First-principles data

C12H19Cl3O2 [#4] / r2SCAN+rVV10 / hole effective mass along [10−1]: 13 m_e / hole effective mass along the b axis: 28 m_e
NaPVO4 [#82], in the NaBVO4 lattice / HSE06 / max. atomic spin moment ms: 2.605 μB
dimolybdenum trisulfide (Mo2S3) [#11] / r2SCAN+D3 / ΔHf: -0.8 eV/atom; vs experiment: formation enthalpy = -98 kcal/mol (298 K)
D019 Sc3In / r²SCAN / lattice parameter a: 6.402 Å / c: 5.215 Å; vs experiment: a = 6.42, c = 5.18 Å (X-ray diffraction)
LaRh2PtB [#123] / GGA-PBEsol / ΔHf: -0.7 eV/atom
6H-zinc sulphide, Te substitutional on Zn (site 2 of 3), 1 of 24 replaced / SevenNet-0 (machine-learned potential) / substitution energy: 3.1 eV
LiTi4N4 [#87], spin-orbit: if heavy / r²SCAN / r2SCAN resistivity of a square wire of width 8 nm at room temperature, including any spin-orbit correction: 18.4 μΩ·cm
cubic YB12(100)/tetragonal ZnGa2Se4(100) / r2SCAN+rVV10 (remark: this method failed a lab check: work of separation) / work of interfacial separation: 1.14 J m⁻²
CaLaON [#51] / r²SCAN / hole effective mass along the b axis: 1.7 m_e / m*h,a: 2.1 m_e / m*h,∥c: 4.8 m_e
YbMo6S8 [R-3] / r²SCAN / interband imaginary permittivity ε″ at 3 eV: 13 / interband imaginary permittivity ε″ at 5 eV: 11
(101) TaNb3B4O16 surface [#115] / r²SCAN / surface formation energy: 0.9 J m⁻²
magnesium metaphosphate (MgP2O6) [#15], Cu substitutional on Mg, growth environment most conducive to this defect, lattice site 4c (0.25, 0.25, 0) / r2SCAN with HSE06 band edges / defect formation energy at the valence band maximum (q = -1): 4.86 eV
CrVWO6 [P-31c] / HSE06 / calculated Eg^dir: 2.11 eV / calculated E_gap with SO coupling: 2.03 eV
Cr2MnB2 [#127] / r²SCAN / highest spin moment in any atom-centred sphere: 2.60 μB / energy of the lowest competing magnetic order relative to the lowest altermagnetic order: -39 meV per magnetic atom
CaPdPtIn5 [#44] / r²SCAN / Re(ε) at 633 nm: -12 / dielectric loss factor ε″ at 633 nm wavelength: 22
La8RuRh2 [C2/m] / r²SCAN / unscreened free-electron (Drude) plasma energy: 2.10 eV / unscreened plasma energy (minimum over polarisation directions): 1.89 eV / lowest volume plasmon energy Ep: 10.18 eV / −ε1/ε2 at 633 nm: 0.28 / absorptance averaged over the solar spectrum in the opaque limit: 40 % / luminous transmittance T_lum for a 10 nm thin film: 28 %
Cr2Mn3Al [#123], biaxially strained by +3% in the (001) plane / LDA / calculated band gap: 0.0 eV
Cs2PbTa6Cl18 [#148] / r²SCAN / dE_g/dP: -21.4 meV/GPa / calculated ∂Eg/∂(ln V): 0.46 eV / calculated direct band gap deformation potential ∂Eg,dir/∂ln V: 0.39 eV / bulk modulus −V(∂P/∂V): 21.5 GPa
MoPd2Ir [#63] / GGA-PBEsol / volume per atom: 14 Å3/atom
TiV3N4 [#221] / r²SCAN / magnetic moment: 0.0 μ_B/atom
BiRhS [#198] / r²SCAN / Fröhlich electron-phonon coupling parameter for holes: 0.150 / polaron binding energy for holes: 3.3 meV / m* (hole polaron): 0.39 m_e / ⟨ħω_LO⟩: 22 meV
GdThAs2 [#166] / r2SCAN+rVV10 / Vzz(Gd): -0.76 ×10²¹ V/m² / Gd quadrupolar asymmetry parameter ηQ: 0.13 / magnitude of the Gd quadrupole coupling constant: 23.4 MHz / highest ν_NQR(Gd): 11.7 MHz / Vzz(Th): 2.33 ×10²¹ V/m² / Th quadrupolar asymmetry parameter ηQ: 0.07
Sn2Se2S [#36] / r2SCAN+rVV10 / sulfur 3p band centre (filled states only, Fermi level at zero): -3.42 eV
monoclinic niobium ditelluride [#12], neutral Nb vacancy, Nb-rich chemical potentials, position 4i, (x, y, z) = (0.36, 0, 0.71) / r2SCAN+rVV10 / formation energy before geometry optimization: 3.57 eV / change in net magnetic moment: 0.0 μB